Simulation summary

Crystal, Space group, System, Functional, Remark, Result, measured
cubic MoNb, "Pm-3m, no. 221", -, PET-OMAD-S (machine-learned potential), -, mean linear thermal expansion coefficient at 300 K 6.503 10⁻⁶/K; mean Grüneisen parameter at 300 K 1.647; heat capacity at constant pressure at 300 K 47.22 J/(mol K); entropy at 298.15 K 61.10 J/(mol K), -
alpha-lithium oxide (Li2O), -, -, PET-OMAD-S (machine-learned potential), -, mean linear thermal expansion coefficient at 300 K 20.76 10⁻⁶/K; mean Grüneisen parameter at 300 K 1.363; heat capacity at constant pressure at 300 K 53.79 J/(mol K); entropy at 298.15 K 36.60 J/(mol K), "linear thermal expansion coefficient 33.6 10⁻⁶/K (300 to 1280 K, mean linear coefficient), heat capacity 54.1 J/(mol K) (298 K), standard entropy 37.7 J/(mol K) (cubic, 298 K)"
Nb (niobium), -, -, PET-OMAD-S (machine-learned potential), -, mean linear thermal expansion coefficient at 300 K 8.358 10⁻⁶/K; mean Grüneisen parameter at 300 K 1.625; heat capacity at constant pressure at 300 K 24.32 J/(mol K); entropy at 298.15 K 37.68 J/(mol K), "linear thermal expansion coefficient 7.3 10⁻⁶/K (standard conditions), Grüneisen parameter 1.6 (bcc, 293 K), heat capacity 25.4 J/(mol K) (bcc, 293 K), standard entropy 36.4 J/(mol K) (298.15 K, evaluated compilation)"
Ti3Ru2Os, P-3m1, -, PET-OMAD-S (machine-learned potential), -, mean linear thermal expansion coefficient at 300 K 7.421 10⁻⁶/K; mean Grüneisen parameter at 300 K 1.794; heat capacity at constant pressure at 300 K 138.66 J/(mol K); entropy at 298.15 K 164.70 J/(mol K), -
delafossite InCuO2, R-3m, -, DFT (PBEsol), -, mean linear thermal expansion coefficient at 300 K 3.874 10⁻⁶/K; mean Grüneisen parameter at 300 K 0.598; heat capacity at constant pressure at 300 K 80.88 J/(mol K); entropy at 298.15 K 97.44 J/(mol K), -
hexagonal NbC (niobium monocarbide), "P63/mmc, no. 194", -, DFT (PBEsol), -, mean linear thermal expansion coefficient at 300 K 5.377 10⁻⁶/K; thermal expansion coefficient across the c axis at 300 K 4.838 10⁻⁶/K; thermal expansion coefficient along the c axis at 300 K 6.455 10⁻⁶/K; mean Grüneisen parameter at 300 K 1.803; heat capacity at constant pressure at 300 K 37.66 J/(mol K); entropy at 298.15 K 35.06 J/(mol K), "NbC (Fm-3m): heat capacity 36.8 J/(mol K) (298 K), standard entropy 35.4 J/(mol K) (298 K); NbC (face-centred cubic, Fm-3m): linear thermal expansion coefficient 6.84 10⁻⁶/K, linear thermal expansion coefficient 6.5 10⁻⁶/K (293 to 1273 K); NbC (fcc, Fm-3m): linear thermal expansion coefficient 6.7 10⁻⁶/K"
Rh (rhodium metal), -, at 20 GPa, DFT-LDA, -, mean linear thermal expansion coefficient at 300 K 5.246 10⁻⁶/K; mean Grüneisen parameter at 300 K 2.099; heat capacity at constant pressure at 300 K 23.91 J/(mol K); entropy at 298.15 K 27.46 J/(mol K), "Rh (Fm-3m) at ambient pressure: linear thermal expansion coefficient 8.3 10⁻⁶/K (mean coefficient), Grüneisen parameter 2.26, heat capacity 25 J/(mol K); Rh (fcc, Fm-3m) at ambient pressure: standard entropy 31.8 J/(mol K) (298 K)"
rock-salt rubidium bromide (RbBr), -, -, DFT (PBEsol), -, mean linear thermal expansion coefficient at 300 K 39.03 10⁻⁶/K; mean Grüneisen parameter at 300 K 1.601; heat capacity at constant pressure at 300 K 52.18 J/(mol K); entropy at 298.15 K 108.16 J/(mol K), "linear thermal expansion coefficient 36.98 10⁻⁶/K (rock-salt, single crystal, 270 K, interferometry), Grüneisen parameter 1.47 (300 K), heat capacity 52.8 J/(mol K) (298.15 K, evaluated compilation), standard entropy 110 J/(mol K) (298.15 K, evaluated compilation)"
Ir (iridium), -, -, DFT (PBEsol), -, mean linear thermal expansion coefficient at 300 K 6.096 10⁻⁶/K; mean Grüneisen parameter at 300 K 2.440; heat capacity at constant pressure at 300 K 24.87 J/(mol K); entropy at 298.15 K 35.19 J/(mol K), "linear thermal expansion coefficient 6.5 10⁻⁶/K (fcc, 293 to 373 K), Grüneisen parameter 2.39, heat capacity 25.8 J/(mol K) (273 to 373 K), standard entropy 8.5 cal/(mol K) (298 K)"
Au (gold), -, -, DFT (PBEsol), -, mean linear thermal expansion coefficient at 300 K 14.40 10⁻⁶/K; mean Grüneisen parameter at 300 K 3.159; heat capacity at constant pressure at 300 K 25.70 J/(mol K); entropy at 298.15 K 47.74 J/(mol K), "linear thermal expansion coefficient 14.2 10⁻⁶/K (fcc, 293 K), Grüneisen parameter 3.05, heat capacity 25.2 J/(mol K) (298 K, commercially pure), standard entropy 47.39 J/(mol K) (298 K)"
antifluorite Li2Te, Fm-3m, -, DFT (PBEsol), -, mean linear thermal expansion coefficient at 300 K 23.23 10⁻⁶/K; mean Grüneisen parameter at 300 K 1.152; heat capacity at constant pressure at 300 K 68.76 J/(mol K); entropy at 298.15 K 88.92 J/(mol K), -
Ru3OsSi4, Im-3m, -, PET-OMAD-S (machine-learned potential), -, mean linear thermal expansion coefficient at 300 K 9.371 10⁻⁶/K; mean Grüneisen parameter at 300 K 2.433; heat capacity at constant pressure at 300 K 181.44 J/(mol K); entropy at 298.15 K 204.16 J/(mol K), -
rock-salt zinc oxide (ZnO), "Fm-3m, no. 225", at 3 GPa, PET-OMAD-S (machine-learned potential), -, mean linear thermal expansion coefficient at 300 K 14.55 10⁻⁶/K; mean Grüneisen parameter at 300 K 2.330; heat capacity at constant pressure at 300 K 44.16 J/(mol K); entropy at 298.15 K 47.00 J/(mol K), "ZnO (Fm-3m): linear thermal expansion coefficient 15.9 10⁻⁶/K (nanostructure, 298 K, X-ray powder diffraction); ZnO (P63mc) at ambient pressure: Grüneisen parameter 0.81, standard entropy 43.51 J/(mol K) (298 K); ZnO (hexagonal, P63mc) at ambient pressure: heat capacity 40.2 J/(mol K) (single crystal)"
Al2SbAs, P-4m2, -, PET-OMAD-S (machine-learned potential), -, mean linear thermal expansion coefficient at 300 K 3.452 10⁻⁶/K; mean Grüneisen parameter at 300 K 0.414; heat capacity at constant pressure at 300 K 90.12 J/(mol K); entropy at 298.15 K 122.40 J/(mol K), -
cubic KF (potassium fluoride), "Fm-3m, no. 225", -, DFT (PBEsol), -, mean linear thermal expansion coefficient at 300 K 32.70 10⁻⁶/K; mean Grüneisen parameter at 300 K 1.591; heat capacity at constant pressure at 300 K 49.42 J/(mol K); entropy at 298.15 K 66.48 J/(mol K), "linear thermal expansion coefficient 31.4 10⁻⁶/K (300 K), Grüneisen parameter 1.45 (298 K, thermal expansion), heat capacity 11.73 cal/(mol K) (298 K), standard entropy 66.6 J/(mol K) (298.15 K, evaluated compilation)"
rhombohedral AgLi, "R-3m, no. 166", -, DFT (PBEsol), -, mean linear thermal expansion coefficient at 300 K 31.94 10⁻⁶/K; mean Grüneisen parameter at 300 K 1.921; heat capacity at constant pressure at 300 K 47.34 J/(mol K); entropy at 298.15 K 67.70 J/(mol K), -
rock-salt LiCl, Fm-3m, -, DFT (PBE), -, mean linear thermal expansion coefficient at 300 K 50.29 10⁻⁶/K; mean Grüneisen parameter at 300 K 2.131; heat capacity at constant pressure at 300 K 50.96 J/(mol K); entropy at 298.15 K 61.62 J/(mol K), "linear thermal expansion coefficient 43.8 10⁻⁶/K (293 K), Grüneisen parameter 1.69 (NaCl structure, 298 K, thermal expansion data), heat capacity 49.6 J/(mol K), standard entropy 59.33 J/(mol K) (298.15 K)"
tetragonal RbCsCl2, "P4/mmm, no. 123", -, DFT (PBEsol), -, mean linear thermal expansion coefficient at 300 K 38.15 10⁻⁶/K; mean Grüneisen parameter at 300 K 1.677; heat capacity at constant pressure at 300 K 103.92 J/(mol K); entropy at 298.15 K 202.92 J/(mol K), -
Mg3ZnO4, Cm, -, PET-OMAD-S (machine-learned potential), -, mean linear thermal expansion coefficient at 300 K 3.522 10⁻⁶/K; mean Grüneisen parameter at 300 K 0.482; heat capacity at constant pressure at 300 K 151.28 J/(mol K); entropy at 298.15 K 139.04 J/(mol K), -
bcc sodium (Na), -, -, DFT (PBEsol), doubtful, mean linear thermal expansion coefficient at 300 K 63.65 10⁻⁶/K; mean Grüneisen parameter at 300 K 1.304; heat capacity at constant pressure at 300 K 26.73 J/(mol K); entropy at 298.15 K 49.10 J/(mol K), "linear thermal expansion coefficient 70 10⁻⁶/K (273 to 323 K), Grüneisen parameter 1.25 (bcc), heat capacity 28.2 J/(mol K) (β, 298 K), standard entropy 51.3 J/(mol K) (bcc, 298 K)"
monoclinic Ta2AsP, "Pc, no. 7", -, PET-OMAD-S (machine-learned potential), -, mean linear thermal expansion coefficient at 300 K 6.090 10⁻⁶/K; mean Grüneisen parameter at 300 K 1.515; heat capacity at constant pressure at 300 K 90.72 J/(mol K); entropy at 298.15 K 112.36 J/(mol K), -
rock-salt lanthanum phosphide (LaP), -, -, DFT (PBEsol), -, mean linear thermal expansion coefficient at 300 K 9.126 10⁻⁶/K; mean Grüneisen parameter at 300 K 1.456; heat capacity at constant pressure at 300 K 47.80 J/(mol K); entropy at 298.15 K 66.48 J/(mol K), "heat capacity 44.36 J/(mol K) (single crystal, 300 K, relaxation calorimetry)"
gray tin (tin) (Sn), -, at 2 GPa, PET-OMAD-S (machine-learned potential), -, mean linear thermal expansion coefficient at 300 K 7.033 10⁻⁶/K; mean Grüneisen parameter at 300 K 0.821; heat capacity at constant pressure at 300 K 24.18 J/(mol K); entropy at 298.15 K 44.20 J/(mol K), "Sn (grey, Fd-3m) at ambient pressure: standard entropy 44.1 J/(mol K) (298 K); Sn (tetragonal) at ambient pressure: Grüneisen parameter 2.25 (from thermal expansion, bulk modulus and heat capacity); Sn (α (grey tin), Fd-3m) at ambient pressure: heat capacity 6.16 cal/(mol K); Sn (α, Fd-3m) at ambient pressure: linear thermal expansion coefficient 5.3 10⁻⁶/K"
villiaumite (sodium fluoride) (NaF), -, -, PET-OMAD-S (machine-learned potential), -, mean linear thermal expansion coefficient at 300 K 34.95 10⁻⁶/K; mean Grüneisen parameter at 300 K 1.619; heat capacity at constant pressure at 300 K 47.70 J/(mol K); entropy at 298.15 K 52.38 J/(mol K), "linear thermal expansion coefficient 36 10⁻⁶/K (293 K), Grüneisen parameter 1.499 (rock salt, 295 K, from expansion, bulk modulus, heat capacity), heat capacity 45.88 J/(mol K) (276.2 K), standard entropy 51.21 J/(mol K) (298 K)"
cubic ZnMg3Li4As4, "P-43m, no. 215", -, DFT (PBEsol), -, mean linear thermal expansion coefficient at 300 K 15.76 10⁻⁶/K; mean Grüneisen parameter at 300 K 1.229; heat capacity at constant pressure at 300 K 273.5 J/(mol K); entropy at 298.15 K 329.4 J/(mol K); birefringence (extraordinary less ordinary index) 0.000, -
B2 AlIr, -, at 10 GPa, DFT (PBE), -, mean linear thermal expansion coefficient at 300 K 6.756 10⁻⁶/K; mean Grüneisen parameter at 300 K 1.987; heat capacity at constant pressure at 300 K 45.02 J/(mol K); entropy at 298.15 K 53.18 J/(mol K), -
rock-salt PbTe, Fm-3m, at 3 GPa, DFT-LDA, -, mean linear thermal expansion coefficient at 300 K 11.49 10⁻⁶/K; mean Grüneisen parameter at 300 K 1.624; heat capacity at constant pressure at 300 K 50.00 J/(mol K); entropy at 298.15 K 101.60 J/(mol K), "PbTe (Fm-3m) at ambient pressure: Grüneisen parameter 2 (approximate value), heat capacity 50.5 J/(mol K) (298 K), standard entropy 110 J/(mol K) (298.15 K, evaluated compilation); PbTe (cubic, Fm-3m) at ambient pressure: linear thermal expansion coefficient 19.8 10⁻⁶/K (300 K)"
beta-cobalt aluminide (CoAl), -, at 6 GPa, PET-OMAD-S (machine-learned potential), -, mean linear thermal expansion coefficient at 300 K 8.625 10⁻⁶/K; mean Grüneisen parameter at 300 K 1.662; heat capacity at constant pressure at 300 K 42.70 J/(mol K); entropy at 298.15 K 39.74 J/(mol K), "CoAl (cubic, Pm-3m) at ambient pressure: standard entropy 54.4 J/(mol K) (298 K)"
defect chalcopyrite zinc gallium selenide (ZnGa2Se4), -, -, DFT (PBEsol), -, mean linear thermal expansion coefficient at 300 K 8.630 10⁻⁶/K; mean Grüneisen parameter at 300 K 0.665; heat capacity at constant pressure at 300 K 165.90 J/(mol K); entropy at 298.15 K 253.82 J/(mol K), "ZnGa2Se4 (phase not stated): heat capacity 166.6 J/(mol K) (300 K, smoothed values)"
Al, Fm-3m, at 10 GPa, PET-OMAD-S (machine-learned potential), -, mean linear thermal expansion coefficient at 300 K 11.65 10⁻⁶/K; mean Grüneisen parameter at 300 K 1.687; heat capacity at constant pressure at 300 K 22.24 J/(mol K); entropy at 298.15 K 22.37 J/(mol K), "Al (Fm-3m) at ambient pressure: linear thermal expansion coefficient 23 10⁻⁶/K (293 K, selected literature value), Grüneisen parameter 2.09 (standard conditions); Al (fcc, Fm-3m) at ambient pressure: heat capacity 24.2 J/(mol K) (298 K), standard entropy 28.3 J/(mol K) (298 K)"
rock-salt RbF, Fm-3m, -, PET-OMAD-S (machine-learned potential), -, mean linear thermal expansion coefficient at 300 K 37.06 10⁻⁶/K; mean Grüneisen parameter at 300 K 1.763; heat capacity at constant pressure at 300 K 50.90 J/(mol K); entropy at 298.15 K 81.20 J/(mol K), "linear thermal expansion coefficient 34 10⁻⁶/K (NaCl structure, 298 K, dilatometer), Grüneisen parameter 1.427 (rock salt, 300 K, pulse ultrasonic), heat capacity 12.6 cal/(mol K) (298 K), standard entropy 75 J/(mol K) (cubic, 298 K)"
tetragonal PdNiSc2Sb2, "P-4m2, no. 115", -, PET-OMAD-S (machine-learned potential), -, mean linear thermal expansion coefficient at 300 K 10.03 10⁻⁶/K; mean Grüneisen parameter at 300 K 1.579; heat capacity at constant pressure at 300 K 143.04 J/(mol K); entropy at 298.15 K 196.02 J/(mol K), -